[DD-RSH-CAM] Pb₄Zr₃TiO₁₂ (space group Pm), V_O, site multiplicity 1, Wyckoff letter b, coordinates 0.11, 0.5, 0.43 (remark: further charges may be stable; The perfect crystal gains by a distortion that a defect or a carrier set off in another calculation, so it is probably unstable at 0 K, and these numbers are for the undistorted form): (2+/1+) CTL above the VBM = 3.21 eV, (1+/0) CTL above the VBM = 3.68 eV
[r2SCAN] Nb₃AsTe₃ (space group P6₃/m): zero-point lattice expansion ΔV/V = 0.33 % of volume, mean atomic volume V_at (T = 300 K) = 24.65 A^3/atom, density at 300 K = 7.09 g cm⁻³, B_static = 69 GPa, bulk modulus K at T = 0 K = 68 GPa, bulk modulus K at T = 300 K = 66 GPa
[HSE06] α-PbO2-type SnO₂, Na_Sn, substitution level 1/8: calculated largest spacing between adjacent energy levels near the Fermi level = 0.958 eV, net spin magnetic moment per cell = 3 Bohr magnetons, largest local magnetic moment (spin contribution) = 0.815 Bohr magnetons [experimental value: SnO2 (Pbcn): band gap 3.74 eV (film, optical transmission)]
[r2SCAN+rVV10] Ag₂CdGeTe₂Se₂ (space group Fmm2): single-crystal elastic constant C44 = 13.0 GPa, single-crystal elastic constant C55 = 18.0 GPa, single-crystal elastic constant C66 = 7.8 GPa
[r2SCAN] In₂MnCdF₆ (space group Fm-3m) (remark: not the ground state): volumetric mass density = 5.276 g cm⁻³, average distance from each atom to its closest neighbor = 2.299 Å, lattice constant a = 8.632 Å, average nearest-neighbor distance at the 6-coordinate Cd site = 2.222 Å
[r2SCAN] NaTlS₂ (space group C2/m): isotropic shear modulus μ (Hill approximation) = 20.09 GPa, isotropic Young's modulus in the Voigt–Reuss–Hill (VRH) scheme = 52.61 GPa, isotropic Poisson ratio (VRH) = 0.309, polycrystalline longitudinal elastic wave velocity v_l = 3.656 km/s, transverse wave speed c_T in a polycrystalline solid = 1.921 km/s, Debye temperature Θ_D from the average sound velocity = 227.5 K
[r2SCAN] ordered Ge₀.₁Sn₀.₉ (space group R3m): frequency of the lowest Γ-point optical mode (negative values denote imaginary frequencies) = 27.81 cm⁻¹
[r2SCAN] KLi₃TiO₄ (space group P-1): modulus of elasticity in shear = 41 GPa, E = 101 GPa
[r2SCAN+rVV10] AlInN₂(010) [wurtzite (10-10)] covered by Mo₂C(010): minimum interfacial distance = 1.95 Å, interfacial dipole = 0.58 eV
[r2SCAN+rVV10 with HSE06 band edges] SrSnO₃(010)/KNbO₃(100) junction: valence band offset of SrSnO₃ with respect to KNbO₃ = 0.876 eV, conduction band offset of SrSnO₃ with respect to KNbO₃ = 1.16 eV
[r2SCAN+rVV10] F-43m ZnS(110) on P21/m TiS3(10-1): work of separation per unit area = 0.319 J/m^2, minimum interfacial distance = 2.51 Å, interfacial dipole = 0.123 eV
[r2SCAN] CsCl-type CaPd (space group Pm-3m): modulus of elasticity in shear = 22.7 GPa, E = 60.6 GPa, Poisson's coefficient ν = 0.33, volumetric mass density = 5.65 g cm⁻³, hydrostatic bulk modulus = 61.2 GPa, universal anisotropy factor A_U = 0.27
[r2SCAN shifted to the HSE06 gap] KYbP₂O₇·2H₂O (space group P2₁/c): n (λ = 589 nm, E at 34° to a) = 1.51, refractive index at 31° from [001] at a wavelength of 589 nm = 1.52, n (E ∥ b, λ = 589 nm) = 1.52
[r2SCAN+U] MgMn₂(BO₃)₂ (space group R-3), at T = 600 K: upper cut-off frequency enclosing 50% of the integrated spectral thermal conductivity κ(ω) = 87 cm⁻¹, upper cut-off frequency enclosing 90% of the integrated spectral thermal conductivity κ(ω) = 376 cm⁻¹
[r2SCAN with HSE06 band edges] ZnGa₂Se₄ (space group P-42m), Co_Zn (remark: further charges may be stable): ZPL energy for electron capture by the +1 charge state = 1.89 eV, structural relaxation energy after a defect of charge +1 captures an electron = 0.23 eV, avg. phonon energy (e⁻ capture at q = +1) = 23 meV, lower limit of the Huang-Rhys parameter for electron capture at q = +1 = 10.1, classical barrier for nonradiative electron capture in the +1 charge state = 2.98 eV, vertical emission energy for radiative electron capture by the +1 state = 1.66 eV
[r2SCAN] MoMnRhGe (space group F-43m): saturation magnetization = 0.44 T, spin polarization of the density of states at the Fermi level = 82 %